Simulation summary

At the r²SCAN level, Sb2Te2Se (P21/m, #11) shows a volume per atom of 32.4 Å^3/atom. As measured, Sb2Te2Se (R-3m) has a volume of 30.32 Å³/atom (302 K, diffraction). At the r²SCAN level, Y2Ir3ZnGe4 (P-4m2, #115) shows a free-carrier plasma energy without interband screening of 4.27 eV, a minimum Drude plasma frequency over polarization directions of 2.55 eV, a lowest plasmon energy ħω_pl of 17.68 eV, a plasmonic quality factor −ε_1/ε_2 at 633 nm of 0.41, a solar-weighted absorptance of an optically thick sample of 42 % and a VLT (10 nm film) of 39 %. At the r²SCAN level, Sr8Pd2Pt (C2/m, #12) shows an average partial charge on strontium by Bader partitioning of 0.96 e, an average partial charge on palladium by Bader partitioning of -2.47 e and an average partial charge on platinum by Bader partitioning of -2.69 e. According to r²SCAN, the 193Ir Mössbauer resonance in IrBiAs (P21/c, #14) has an Ir isomer shift relative to Ir metal of -0.49 mm/s. At the r2SCAN+rVV10 level, β-TeO3(01-12) on a cubic BAs(110) substrate shows an interfacial work of separation of 2.61 J/m², a shortest nearest-neighbour distance across the interface of 1.38 Å and an interface dipole of 3.56 eV. At the r2SCAN shifted to the HSE06 gap level, Ga3O3(AsO4) (R3m, #160) shows a direct optical absorption onset E_onset at 1 μm⁻¹ of 4.75 eV, a calculated offset of the absorption onset above the band gap of 0.11 eV, a direct optical absorption onset E_onset at 10 μm⁻¹ of 5.96 eV, a direct absorption coefficient at 589 nm of 0.00 per μm and an ideal solar cell efficiency η (thickness L = 0.5 μm, direct absorption) of 0.0 %. At the r²SCAN level, La3BC2F2 (Pnma, #62) shows a La-5d N(E_F) per eV per La atom of 0.29, a La-4f N(E_F) per eV per La atom of 0.045, a B-2p N(E_F) per eV per B atom of 0.17, a C-2p N(E_F) per eV per C atom of 0.092 and a F-2p N(E_F) per eV per F atom of 0.011. According to LDA, HfTaSn2S8 (C2/m) has a DOS within ~0.4 eV of E_F of 0.227 states/eV per atom. At the HSE06 level, Al incorporated on the Cd sublattice in cesium tetraiodocadmate (Cs2CdI4) (P21/m, #11) (on 1 of 4 sublattice sites) shows a calculated max. energy gap near E_F of 2.328 eV, a calculated energy of the lowest unoccupied state relative to the highest occupied state of 1.231 eV, a total spin moment per cell of 1 μB and a largest single-site spin moment (m_max) of 0.323 μB. At the r²SCAN level, SrRh3Sb2 (C2/m, #12) shows an enthalpy of formation of -0.67 eV atom⁻¹. According to HSE06, BaSbAsO6 (P312) has a clamped-ion dielectric permittivity ε(∞) of 3.17, an index of refraction (n) of 1.78, an optical birefringence of 0.124, a normal-incidence reflectivity from ε_∞ of 0.079 and a high-frequency polarizability α_∞ of 13.3 Å³ per formula unit. According to r2SCAN+D3(BJ), chalcostibite CuSbS2 (Pnma) (+2.4% uniaxial strain along [100]) has a calculated minimum vertical band gap of 1.064 eV. Measurements on unstrained CuSbS2 (Pnma) find a smallest direct gap of 1.45 eV (powder, diffuse reflectance).